First-principles data

With G0W0@r2SCAN, we obtain for Ta3InCdHgTl2O14 (C2/c, #15) a calculated band gap by G0W0 of 2.31 eV.

With vdW-DF-cx, we obtain for ZrLaSbO6 (P312, #149) a calculated band gap of 2.81 eV.

Calculations on stannite SnCdCu2Te4 with HSE06+D3 yield a calculated least direct gap of 0.88 eV, a calculated band gap with spin-orbit coupling of 0.62 eV, a density of 6.25 g/cm³ and an energy above competing phases of -1 meV/atom. When it is measured, the density is 6.127 g/cm³ (stannite, 300 K, X-ray).

With HSE06, we obtain for MoLiBr6 (C2/m, #12) a sizes of the largest moments within atomic spheres (Mo) of 0.83 μB.

Calculations on Rb2MnS3 (Cmce) with r2SCAN+rVV10 shifted to the HSE06 gap yield a calculated onset above band gap of 0.18 eV, an onset of direct absorption at 10 per μm of 1.42 eV, a direct absorption at 589 nm of 34 per μm and an efficiency of an ideal solar cell 0.5 μm thick by direct absorption of 21.6 %.

Calculations on the Nb(110) (Im-3m)/MgPdF6(01-12) (R-3) interface with r2SCAN+rVV10 yield a shortest distance across of 2.06 Å and an interface dipole of -2.95 eV.

Calculations on Co4ScBaP4 (P4/mmm, #123) with r2SCAN yield a resistivity times mean free path along worst axis of 44.0 ×10⁻¹⁶ Ω m² and a spin polarisation of current of 18 %.

With HSE06, we obtain for FrPbCO3F (P-6m2, #187) a calculated least direct gap of 5.10 eV, a calculated band gap with spin-orbit coupling of 4.04 eV and a calculated least direct gap with spin-orbit coupling of 4.04 eV.

With r2SCAN+rVV10, we obtain for RbNpS2 (P63/mmc) a field gradient Vzz (Rb) of -6.21 ×10²¹ V/m², a field gradient's asymmetry (Rb) of 0.03, a quadrupole coupling size (Rb) of 20.0 MHz, a highest NQR line (Rb) of 10.0 MHz, a field gradient Vzz (S) of -0.179 ×10²¹ V/m² and a field gradient's asymmetry (S) of 0.15.

With r2SCAN, we obtain for Ga2ZnCuIr2Zr3 (Amm2, #38) a mean Bader charge (Zr) of 1.68 e, a mean Bader charge (Ir) of -1.91 e, a mean Bader charge (Cu) of -0.76 e, a mean Bader charge (Zn) of -0.16 e and a mean Bader charge (Ga) of -0.15 e.

Calculations on Ti2NiCaO6 (C2/c, #15) with r2SCAN+U yield an energy above hull of 63 meV/atom and a density of 4.01 g/cm³.

Calculations on a random mixed crystal of BaTi0.476Sn0.524O3 (Pm-3m, #221) with r2SCAN yield a mean nearest neighbour distances (Ti–O) of 2.00 Å and a mean nearest neighbour distances (Sn–O) of 2.07 Å.

Calculations on Ti3Al5 (Pmmm) with r2SCAN yield a colour CIELAB (L*) of 78, a colour CIELAB (a*) of 0.00, a colour CIELAB (b*) of 3 and a colour CIELAB (C*) of 3.

Calculations on Pb2Au2LiNaTe4 (P2, #3) (-2% [100] uniaxial strain) with PBEsol yield a lowest optical phonon at the zone centre (negative if imaginary) of 26.72 cm⁻¹.

Calculations on p-type conduction in Zn(NH3)CO3 (Pna21, #33) with r2SCAN+SOC yield a Seebeck coefficient at 600 K (doping 1e+18 per cm³) of 787 μV/K, a Seebeck coefficient at 600 K (doping 1e+19 per cm³) of 589 μV/K, a Seebeck coefficient at 600 K (doping 1e+20 per cm³) of 391 μV/K and a Seebeck coefficient at 600 K (doping 1e+21 per cm³) of 200 μV/K.

With PBEsol, we obtain for Rb2TeSeS4 (P1, #1) (+2.4% [001] uniaxial strain) a volume of 30.6 Å³ per atom.

With r2SCAN, we obtain for Au2GeP2 (C2/m, #12) a field gradient Vzz (Ge) of -3.11 ×10²¹ V/m², a quadrupole coupling size (Ge) of 14.8 MHz, a highest NQR line (Ge) of 2.46 MHz, a field gradient Vzz (P) of 4.85 ×10²¹ V/m² and a field gradient's asymmetry (P) of 0.64.

With PET-MAD-S 1.6 (machine-learned potential), we obtain for Ir4In3Sn3 (P2/m) a volume of 19.5 Å³ per atom.

Calculations on Ti2ZrBa3O9 (P-3m1, #164) with r2SCAN yield a nearest neighbours (Ti–O) of 1.98 Å, a nearest neighbours (Zr–O) of 2.10 Å and a nearest neighbours (Ba–O) of 2.84 Å.

Calculations on CuRh2 (P-3m1, #164) with r2SCAN yield an elastic constant (C11) of 430 GPa, an elastic constant (C12) of 149 GPa, an elastic constant (C13) of 141 GPa, an elastic constant (C33) of 396 GPa, an elastic constant (C44) of 86.4 GPa and an elastic constant (C14) of -34.4 GPa.

With r2SCAN, we obtain for Ba2Ir3PtSn4 (P-4m2) a resistivity times mean free path along worst axis of 69.0 ×10⁻¹⁶ Ω m².

With PET-OMAD-S (machine-learned potential), we obtain for Zr3Ga (P63/mmc) a lowest optical phonon at the zone centre (negative if imaginary) of 81.19 cm⁻¹.

With GW (G0W0@r2SCAN), we obtain for Ag2HgGeTe2S2 (C2) a calculated least direct gap of 0.84 eV, a quasiparticle weight at valence top of 0.73, a quasiparticle weight at conduction bottom of 0.75, a calculated band gap with spin-orbit coupling of 0.73 eV and a calculated least direct gap with spin-orbit coupling of 0.73 eV.

Calculations on BiLuO3 (Pnma, #62) with r2SCAN yield a static permittivity of 32.2.

Calculations on Ti5Si (Cmmm, #65) with r2SCAN (remark: metallic, and in good metals electrons carry most of the heat) yield a bulk over shear modulus of 2.05, a longitudinal sound speed of 6.63 km/s, a transverse sound speed of 3.61 km/s, a mean sound speed of 4.02 km/s, a Debye temperature of 473 K and a minimum lattice thermal conductivity of 1.2 W/(m K).

With r2SCAN, we obtain for AlZnV4C2 (P-6m2, #187) a resistivity from phonons at 300 K (in the basal plane) of 38.84 μΩ cm, a resistivity from phonons at 300 K (along c) of 91.82 μΩ cm and an electrons' mean free path at 300 K of 3.871 nm.

With r2SCAN+rVV10, we obtain for Ba3In2P4 (C2/c) a bulk over shear modulus of 1.92, a longitudinal sound speed of 4.06 km/s, a transverse sound speed of 2.25 km/s, a mean sound speed of 2.51 km/s, a Debye temperature of 240 K and a minimum lattice thermal conductivity of 0.49 W/(m K).

Calculations on PbBi6Te10 (R-3m) with r2SCAN+rVV10 yield a density of 7.66 g/cm³, an energy above competing phases of -1 meV/atom and a cohesive energy of 2.85 eV/atom.

With r2SCAN, we obtain for Sr2BaSi3O9 (P-1, #2) an electron mass (at 18° from [110]) of 0.43 m_e, an electron mass (at 2° from [1−11]) of 0.47 m_e and an electron mass (at 9° from [1−1−1]) of 0.48 m_e.

Calculations on ordered Mg0.5Zn0.5S (P-4m2, #115) with a hybrid's calculation of manganese's light (HSE06 ΔSCF on r2SCAN+U's structure, scaled to measurement) yield an energy of Mn²⁺'s emission of 2.157 eV.

With r2SCAN, we obtain for Sn4Cu2Ni (C2/m, #12) a mean Bader basin volume (Ni) of 14.7 Å³, a mean Bader basin volume (Cu) of 14.0 Å³ and a mean Bader basin volume (Sn) of 22.4 Å³.

Calculations on Ni4Mg8Ca (I4/mmm, #139) with r2SCAN yield a volume of 17.5 Å³ per atom.